Calculated properties

crystal	space group	theory	remark	V/N [A^3/atom]	observed
VTaSe4	P2/c	HISS	doubtful	22.1	-
MgHf3N	Pm-3m	r²SCANh	-	17.6	-
Mg2SiO4	Cmc21	DFT (PBEsol)	-	8.7	Mg2SiO4 (Pnma): volume = 10.37 Å³/atom (298 K, diffraction)
AlVO4	F-43m	DFT (LDA)	-	20.5	-
Au3AgZn4	R-3m	PET-OMat-S (machine-learned potential)	-	16.2	-
InVO4-I	-	DFT (PBEsol)	-	13.8	InVO4 (Cmcm): volume = 13.53 Å³/atom (diffraction)
LaMg2Sb2	Cmcm	r²SCAN+rVV10	-	26.7	-
In2BiAs	P-4m2	DFT (PBEsol)	-	32.8	-